Simulation summary

At the r²SCAN+U level, La$_{3}$PuO$_{6}$ [R-3] shows a principal EFG component V$_{zz}$ at the La site of -14.4 ×10²¹ V/m², a (V$_{xx}$ − V$_{yy}$)/V$_{zz}$ at the La site of 0.37, an absolute value of the nuclear quadrupole coupling constant of lanthanum of 71.8 MHz and a highest zero-field quadrupole resonance frequency of the La nuclei of 15.2 MHz. According to r2SCAN, barium acetylide [R-3m] has a formation energy from the elements of 0.28 eV/atom. In experiments on BaC2 (I4/mmm), the formation enthalpy is -74.9 kJ/mol (298.15 K). According to HSE06, the (111) surface of Na2PdH6 [Fm-3m] (12.5 Å film) has a surface ionization energy of 6.37 eV. According to r²SCAN + SOC, holes in the valence band of Sr$_{2}$Zn$_{2}$O$_{2}$SeS [P3m1] has a thermoelectric power at 600 K and a carrier density of 1e+18 cm⁻³ of 550 μV K⁻¹, a thermoelectric power at 600 K and a carrier density of 1e+19 cm⁻³ of 353 μV K⁻¹, a thermoelectric power at 600 K and a carrier density of 1e+20 cm⁻³ of 171 μV K⁻¹ and a thermoelectric power at 600 K and a carrier density of 1e+21 cm⁻³ of 67 μV K⁻¹. According to r2SCAN, Ru3Cu2Al5 [P2/m] has an electronic DOS in a window of about ±0.4 eV centered on the Fermi energy of 0.266 states/eV per atom. At the r2SCAN level, the (10-12) surface of FeCo3 [P-6m2] shows a surface formation energy of 2.28 J m⁻². At the r²SCAN with HSE06 band edges level, Sb on Rh's site in Ba4RhSbO8 [Cmmm] (in the growth that favours it most) (remark: further charges may be stable) shows a formation energy at the VBM for charge state +2 of -2.30 eV. According to LDA (VWN), ZrCoNi4 [F-43m] (at 2.5 GPa) has an electronic DOS in a window of about ±0.2 eV centered on the Fermi energy of 1.409 states/eV per atom, a spin polarization around the Fermi energy of -58.52 % and a largest atomic spin magnetic moment of 1.535 Bohr magnetons. At the HSE06 level, Pm incorporated on the K sublattice in K$_{2}$Ge(IO$_{3}$)$_{6}$ [R-3] (remark: further charges may be stable; 4f levels left out) shows a trap level E$_{t}$ − E$_{v}$ (+2/0) of 3.06 eV and a trap depth E$_{c}$ − E$_{t}$ (+2/0) of 1.47 eV. According to r2SCAN, PdF2-type NiF2 [Pa-3] has a shear modulus of 62 GPa and a modulus of elasticity of 163 GPa. Experiment gives NiF2 (P42/mnm) a shear modulus of 45.2 GPa (single crystal, Voigt-Reuss-Hill average of measured single-crystal constants). At the HSE06 level, Mg incorporated on the Cu sublattice next to a Cu vacancy in copper(I) oxide [Pn-3m] (remark: the host may rearrange around Mg_Cu(-1)) shows a binding energy of the complex for Fermi energy at the conduction band edge (positive if bound) of 1.60 eV. According to r2SCAN, Zr4ReZn3 [P4/mmm] has a L* value of 77, a CIELAB a* (+ red, − green) of 1, a yellowness (b*) of -1 and a CIE 1976 a,b chroma of 1.